Computed values

Within r2SCAN meta-GGA, the (100) facet of As1 Ba2 N3 (#63) is found to have a surface IP of 1.73 eV.
Within DFT-LDA, the (111) facet of AuCu3-type PrSn$_3$ is found to have a vacuum work function of 4.08 eV.
Al1 B2 Ga1 N4 (#6) was studied in DD-RSH-CAM, where its calculated VBM–CBM gap equals 6.01 eV.
Holes in La4 N2 S3 (#12) was studied in r2SCAN + spin-orbit coupling, where its thermoelectric power (TEP) at 900 K with doping of 1e+18 per cubic centimetre equals 769 μV/K, its thermoelectric power (TEP) at 900 K with doping of 1e+19 per cubic centimetre equals 571 μV/K, its thermoelectric power (TEP) at 900 K with doping of 1e+20 per cubic centimetre equals 374 μV/K and its thermoelectric power (TEP) at 900 K with doping of 1e+21 per cubic centimetre equals 186 μV/K.
Br8 K1 Rb1 V2 (#148) was studied in r2SCAN+U+rVV10, where its in-plane (ab) electron effective mass equals 13 m0 and its m$_e$*[001] equals 15 m0.
Ga5 Ge2 Y4 (#10) was studied in r2SCAN meta-GGA, where its spectral position of the reflectivity minimum equals 550 nm and its reflectance at the dip equals 48 %.
Within r2SCAN meta-GGA, NiPt2 (Pm) is found to have a μ_0M_s of 0.44 T and an electron spin polarisation at ε$_F$ of -47 %.
Within r2SCAN+DMFT at 600 K with a fixed double counting, Al1 Co2 Mn5 (#31) (double counting: fixed, kelvin: 600) is found to have a magnetic-ion contribution to the states at the poorer edge of the DMFT gap (0 if there is no gap or a wide band sets it) of 0.00 %.
Ag2 Cs3 F9 Y1 (#164) was studied in r2SCAN meta-GGA, where its net magnetic moment μ equals 0.07 Bohr magnetons per atom.
Within PBEsol+D3(BJ), Ba2 O4 Si1 (#11) (-3.6% biaxial strain parallel to (100)) (remark: doubtful) is found to have a CBM effective mass of 0.49 m0.
Within r2SCAN+rVV10, Bi1 Sn2 Te3 (#71) is found to have a density of states at the Fermi energy including spin-orbit interaction of 0.24 per eV per atom.
Within r2SCAN meta-GGA, Mg1 Mn1 S8 Sc4 (#160) is found to have an average Mg vibrational frequency ω$_{av}$ of 249 1/cm, an average Mn vibrational frequency ω$_{av}$ of 132 1/cm, an average Sc vibrational frequency ω$_{av}$ of 209 1/cm and an average S vibrational frequency ω$_{av}$ of 231 1/cm.
As1 Mn2 (#129) was studied in SevenNet-l3i5 (machine-learned potential), where its lowest q = 0 optical phonon frequency ν$_{opt}$ (minus sign if imaginary) equals 83.12 1/cm.
Within r2SCAN meta-GGA, O4 Sm1 Ta1 (#15) is found to have a bulk modulus K of 157 GPa.
P63mc ZnO(11-20) on Pa-3 FeS2(100) was studied in r2SCAN+rVV10, where its work of separation (WoS) equals 1.90 J/m2, its minimum interfacial distance equals 2.16 angstrom and its potential step due to the interface dipole equals -0.15 eV.
Within r2SCAN meta-GGA, Al1 O4 P1 (#82) (remark: signs depend on the cell's orientation) is found to have a d$_{14}$ of 3.5 pC/N, a d$_{15}$ of -5.5 pC/N, a d$_{31}$ of -2.4 pC/N and a d$_{36}$ of 8.1 pC/N.
Within r2SCAN meta-GGA, Ca2 F7 Ga1 (#62) is found to have an a-axis hole effective mass of 6.3 m0, a hole effective mass along [010] of 46 m0 and a hole effective mass along c of 48 m0.
Ag3 Au1 S1 Se1 (#199) was studied in r2SCAN with HSE06 band edges (remark: only lower bounds), where its E$_C$ − E$_F$ at the n-type dopability limit equals 0.19 eV.
Measurements on Au1 Ca1 Sb1 (P63/mmc) find a volume of 23.85 Å³/atom (diffraction). Within DFT (PBEsol), Au1 Ca1 Sb1 (#38) is found to have an average volume per atom of 25.3 Å³ per atom.
Within r2SCAN meta-GGA, Ge substituting for Si at the ZrSi(001)/Si(111) interface (areal density 1.95 × 10¹⁴ cm⁻²) (remark: an idealized interface; this method failed its lab check) is found to have a change in n-type Schottky barrier height (doped − undoped) of -0.01 eV.
Ga3 Rh1 Sc4 (#123) was studied in r2SCAN meta-GGA, where its average Sc Bader charge equals 1.44 e, its average Rh Bader charge equals -1.77 e and its average Ga Bader charge equals -1.34 e.
YRhO3 (Pnma) was studied in r2SCAN meta-GGA, where its Y 4d orbital occupancy per atom equals 1.2, its VBM-referenced center of mass of the occupied Y 4d partial DOS equals -4.51 eV, its Rh 4d orbital occupancy per atom equals 7.3, its VBM-referenced center of mass of the occupied Rh 4d partial DOS equals -2.71 eV, its O 2p orbital occupancy per atom equals 4.9 and its VBM-referenced center of mass of the occupied O 2p partial DOS equals -4.11 eV.
Mg1 N4 W1 Zn2 (#121) (evaluated at temperature T = 300 K) was studied in r2SCAN meta-GGA, where its 50% quantile of the κ$_L$-weighted phonon frequency distribution for a 100 nm grain size equals 88 1/cm and its 90% quantile of the κ$_L$-weighted phonon frequency distribution for a 100 nm grain size equals 147 1/cm.
Li16 N8 Nb2 O1 (#148) was studied in r2SCAN shifted to the HSE06 gap, where its lowest photon energy with direct absorption coefficient α$_{dir}$ ≥ 1 μm⁻¹ equals 4.61 eV, its calculated offset of the absorption onset above the band gap equals 0.09 eV, its lowest photon energy with direct absorption coefficient α$_{dir}$ ≥ 10 μm⁻¹ equals 4.76 eV, its direct contribution to the absorption coefficient at 589 nm equals 0.00 per μm and its theoretical maximum power conversion efficiency of a 0.5 μm thick solar cell from direct absorption equals 0.0 %.